First-principles data

| Compound | Space group | Theory | Remark | Result | experimental value |
|---|---|---|---|---|---|
| BaCaZnAs₂ | Cmc2₁ | r2SCAN+rVV10 | - | max. phonon frequency 255 cm-1; average phonon wavenumber 137 cm-1; Debye temperature from the first moment of the phonon density of states 263 K; largest gap in the vibrational density of states (VDOS) 0 cm-1; E_ZPE 25.5 meV/atom; specific heat at constant volume at 298 K 0.305 J g⁻¹ K⁻¹ | - |
| Li₄P₂O₇ | P1̄ | DFT-r2SCAN | - | max. phonon frequency 1255 cm-1; highest zone-center longitudinal optical phonon frequency 1255 cm-1; average phonon wavenumber 505 cm-1; Debye temperature from the first moment of the phonon density of states 969 K; largest gap in the vibrational density of states (VDOS) 164 cm-1; E_ZPE 93.9 meV/atom | - |
| BaGaAlTe₄ | P4/nbm | r2SCAN+rVV10 | - | max. phonon frequency 354 cm-1; highest zone-center longitudinal optical phonon frequency 354 cm-1; average phonon wavenumber 129 cm-1; Debye temperature from the first moment of the phonon density of states 248 K; largest gap in the vibrational density of states (VDOS) 69 cm-1; E_ZPE 24.0 meV/atom | - |
| Sm₂US₅ | Pnma | DFT-r2SCAN | may be too low, without LO-TO splitting | max. phonon frequency 336 cm-1 | - |
| KIn₃Cr₂O₈(OH)₆ | R3̄m | DFT-r2SCAN | - | max. phonon frequency 3628 cm-1; highest zone-center longitudinal optical phonon frequency 3623 cm-1; average phonon wavenumber 669 cm-1; Debye temperature from the first moment of the phonon density of states 1283 K; largest gap in the vibrational density of states (VDOS) 2534 cm-1; E_ZPE 124.4 meV/atom | - |
| LiNb₂O₅ | Cmcm | DFT-r2SCAN | may be too low, without LO-TO splitting | max. phonon frequency 789 cm-1 | - |
| Ir3Ge7-type Mo₃Sb₇ | - | DFT-r2SCAN | - | max. phonon frequency 246 cm-1; average phonon wavenumber 140 cm-1; Debye temperature from the first moment of the phonon density of states 268 K; largest gap in the vibrational density of states (VDOS) 14 cm-1; E_ZPE 26.0 meV/atom; specific heat at constant volume at 298 K 0.210 J g⁻¹ K⁻¹ | Debye temperature = 283 K (polycrystal, calorimetric, relaxation calorimetry) |
| ZnFeRhO4 | Imma | r2SCAN+U | - | max. phonon frequency 655 cm-1; average phonon wavenumber 366 cm-1; Debye temperature from the first moment of the phonon density of states 702 K; largest gap in the vibrational density of states (VDOS) 0 cm-1; E_ZPE 68.1 meV/atom; specific heat at constant volume at 298 K 0.459 J g⁻¹ K⁻¹ | - |
| AgCuPSe₄ | I4̄ | r2SCAN+rVV10 | - | max. phonon frequency 423 cm-1; average phonon wavenumber 160 cm-1; Debye temperature from the first moment of the phonon density of states 306 K; largest gap in the vibrational density of states (VDOS) 132 cm-1; E_ZPE 29.7 meV/atom; specific heat at constant volume at 298 K 0.314 J g⁻¹ K⁻¹ | - |
| alpha-SrCr₂O₄ | - | r2SCAN+U | - | max. phonon frequency 669 cm-1; highest zone-center longitudinal optical phonon frequency 668 cm-1; average phonon wavenumber 375 cm-1; Debye temperature from the first moment of the phonon density of states 719 K; largest gap in the vibrational density of states (VDOS) 21 cm-1; E_ZPE 69.7 meV/atom | - |
| D019 WCo₃ | P6₃/mmc | DFT-r2SCAN | - | max. phonon frequency 314 cm-1; average phonon wavenumber 208 cm-1; Debye temperature from the first moment of the phonon density of states 399 K; largest gap in the vibrational density of states (VDOS) 0 cm-1; E_ZPE 38.7 meV/atom; specific heat at constant volume at 298 K 0.253 J g⁻¹ K⁻¹ | - |
| Ba₇Cl₂F₁₂ | P6̄ | DFT-r2SCAN | - | max. phonon frequency 355 cm-1; highest zone-center longitudinal optical phonon frequency 355 cm-1; average phonon wavenumber 172 cm-1; Debye temperature from the first moment of the phonon density of states 331 K; largest gap in the vibrational density of states (VDOS) 11 cm-1; E_ZPE 32.1 meV/atom | - |
| stannite-type Cu₂HgSnTe₄ | - | r2SCAN+rVV10 | may be too low, without LO-TO splitting | max. phonon frequency 194 cm-1 | - |
| K2PtS2 | Immm | DFT-r2SCAN | - | max. phonon frequency 355 cm-1; average phonon wavenumber 169 cm-1; Debye temperature from the first moment of the phonon density of states 323 K; largest gap in the vibrational density of states (VDOS) 52 cm-1; E_ZPE 31.4 meV/atom; specific heat at constant volume at 298 K 0.345 J g⁻¹ K⁻¹ | - |
| RbGaCr2O8 | C2/m | DFT-r2SCAN | - | max. phonon frequency 1043 cm-1; highest zone-center longitudinal optical phonon frequency 1043 cm-1; average phonon wavenumber 400 cm-1; Debye temperature from the first moment of the phonon density of states 767 K; largest gap in the vibrational density of states (VDOS) 336 cm-1; E_ZPE 74.3 meV/atom | - |
| BaSm₂PdO₅ | P4/mbm | DFT-r2SCAN | - | max. phonon frequency 700 cm-1; average phonon wavenumber 274 cm-1; Debye temperature from the first moment of the phonon density of states 526 K; largest gap in the vibrational density of states (VDOS) 124 cm-1; E_ZPE 51.0 meV/atom; specific heat at constant volume at 298 K 0.302 J g⁻¹ K⁻¹ | - |